Calculated properties

At the r²SCAN level, tetragonal SrNdGaO4 (I4mm) shows an enthalpy of formation of -2.96 eV atom⁻¹.
According to GGA-PBEsol, B1 LaSb ((001) in-plane biaxial strain of -3%) has an average band velocity magnitude at EF of 4.884 10⁵ m/s, a directionally averaged bare plasma frequency of 1.817 eV, an intraband plasma energy for polarisation parallel to the basal plane of 1.845 eV, an intraband plasma frequency ωp (E ∥ c) of 1.760 eV, an orientation-averaged ρλ product of 79.36 10⁻¹⁶ Ω m² and an in-plane ρλ product of 77.66 10⁻¹⁶ Ω m².
According to r²SCAN, monoclinic ordered PBr0.5Cl3.5 (P21) has a calculated minimum direct band gap of 2.42 eV.
As measured, RbErO2 (R-3m) has a volume of 16.66 Å³/atom (diffraction). According to PBEsol, at 300 K with vibrations, rhombohedral RbErO2 (R-3m) has a PBEsol volume at room temperature including vibrational effects of 16.53 Å³ per atom.
According to r2SCAN+rVV10, trigonal Ag6V2F9 (P3) has a maximum magnetic moment on an individual atom of 1.33 μ_B, a magnetic polarization J of 0.17 T, a modulus of the electron spin polarization P(EF) of 80 % and an energy advantage of parallel spin alignment over the best alternative arrangement of 8 meV per magnetic atom.
According to HSEsol, tetragonal Cu2CdSiSe4 (I-4) has a calculated minimum direct band gap of 1.71 eV and a D_calc of 5.50 g/cm^3.
At the r2SCAN+rVV10 level, trigonal Si3AsP2Cl3 (P31m) shows a conduction-band density of states effective mass of 2.15 m_e, an effective electron mass mn* in the direction of lowest mass of 0.23 m_e, a maximum directional electron effective mass of 2.70 m_e, an interband spacing to the next-higher band at the electron band edge of 0.97 eV, a density of states effective mass of holes mdh of 1.48 m_e and an effective hole mass mh* along the direction of smallest mass of 0.85 m_e.
According to r²SCAN, tetragonal Na5PbSb (P4/mmm) has an average volume per atom of 29.8 Å³ per atom.
At the GGA-PBE level, cubic ScNi4Pd (F-43m) shows a D_calc of 8.22 g/cm^3, an energy relative to competing phases of -4 meV atom⁻¹, a cohesive energy of 4.87 eV atom⁻¹ and a DOS(EF) of 1.19 per eV per atom.
At the GGA-PBE level, rhombohedral LiSiB3 (R-3m) shows an average volume per atom of 11.7 Å³ per atom.
According to r²SCAN, cubic ZrRhBe2 (Fm-3m) has a calculated electronic band gap of 0.00 eV.
At the r²SCAN level, monoclinic LaAgAs2 (P21/m) (without spin polarization) shows an average volume per atom of 23.0 Å³ per atom.